[r2SCAN] Bi2 Li3 Np1 Se6 in C2/m: computed band gap = 1.36 eV
[DD-RSH-CAM] Sr4AlGa3O10 in Fmm2: computed band gap = 5.48 eV
[r²SCANh] Cd1 P4 in P21/c: computed band gap = 1.06 eV [observed: optical gap = 1.0 eV (monoclinic, polycrystal, 300 K, optical absorption edge)]
[GW (G0W0@r²SCAN)] Si2 Sn1 in I-4m2, (001) plane strained biaxially by +2%, remaining dimensions unchanged: computed band gap = 0.76 eV
[HSE06+D3] Pt1 S2 Se2 Sn1 in Cm, atomically thin sheet, 4 layers thick: computed band gap = 0.60 eV
[r²SCAN+rVV10] CaPtCl6 in C2/c: computed band gap = 2.20 eV
[HSE06] Ag1 Cl6 Na1 Zn2 in C2/c: computed band gap = 4.16 eV
[HSE03] Co2 O3 Sr1 in Cmmm, +2.25% shear deformation between [001] and [010]: computed band gap = 0.00 eV
[HSE06] Ag1 As1 Cs1 Rb1 in P21/m: computed band gap = 1.68 eV
[vdW-DF] HfBiSb in P4/nmm, 1 + 1 superlattice: computed band gap = 0.00 eV
[HSE06] In1 Li1 Na2 P2 in Ibam: computed band gap = 1.79 eV
[HISS] α-ZnP2: computed band gap = 2.48 eV [observed: band gap = 2.21 eV (optical spectra)]
[rVV10] Bi2 O1 S2 in P4/nmm, -3% biaxial strain parallel to (110): computed band gap = 0.77 eV [observed: unstrained Bi2 O1 S2 (tetragonal layered, CeOBiS2 type, P4/nmm): band gap = 0.99 eV (powder, diffuse reflectance)]
[r2SCAN] S3 Sb1 Sc4 in P63/mmc: computed band gap = 0.00 eV
[HSE06] Cr3 Na2 Nb1 Se8 in P2/m: computed band gap = 0.62 eV
[HISS] La1 Si2 in I41/amd, in the unit cell of YSi2: computed band gap = 0.00 eV [observed: unstrained La1 Si2 (tetragonal, I41/amd): band gap = 0 eV (a metal, no gap)]
[HSE06] alfredopetrovite (Al2(SeO3)3·6H2O): computed band gap = 6.41 eV
[r²SCAN+rVV10] Ni3 Te2 in C2/m: computed band gap = 0.00 eV
[HSE06] Ga1 Nb1 O6 Sr2 in Fm-3m: computed band gap = 4.86 eV [observed: Ga1 Nb1 O6 Sr2 (I4/m): band gap = 3.8 eV (powder, diffuse reflectance)]
[HSE06] Cr2 O6 Sn1 Sr1 in R3: computed band gap = 3.57 eV
[r2SCAN] Ba1 Si1 in Pnma: computed band gap = 0.00 eV
[DD-RSH-CAM with spin-orbit coupling] Cl1 F7 H16 N8 Zn8 in P1: computed band gap = 7.67 eV
[r2SCAN] Zr3Ru4Zn in R-3m: computed band gap = 0.00 eV
[LAK] Lu1 Pr1 Se3 in Cmcm, lattice parameters and atomic positions from r2SCAN+rVV10 (remark: 4f levels left out): computed band gap = 0.91 eV [observed: optical gap = 1.56 eV (at an unstated temperature, by diffuse reflectance)]
[HSE06] Ba2V0.25Fe0.75O4 in P21/c, substitutionally disordered alloy: computed band gap = 1.82 eV
[r2SCAN] Ga1 In8 La2 in P4/mmm: computed band gap = 0.00 eV
[HSE06] C28H20N2O4 in P-1: computed band gap = 3.11 eV
[r2SCAN] Mg1 Mn5 Pd6 in Cmmm: computed band gap = 0.00 eV
[PBEsol+D3] Al4 S5 Se1 in Cm: computed band gap = 1.23 eV
[HSE06] Sc4Te3SeS3 in C2: computed band gap = 1.65 eV
[r²SCAN+U+rVV10] Cl14 Mn3 Na6 in P3: computed band gap = 0.92 eV
[HSE06] Pb4 Se3 Te3 Zn2 in Cm: computed band gap = 0.90 eV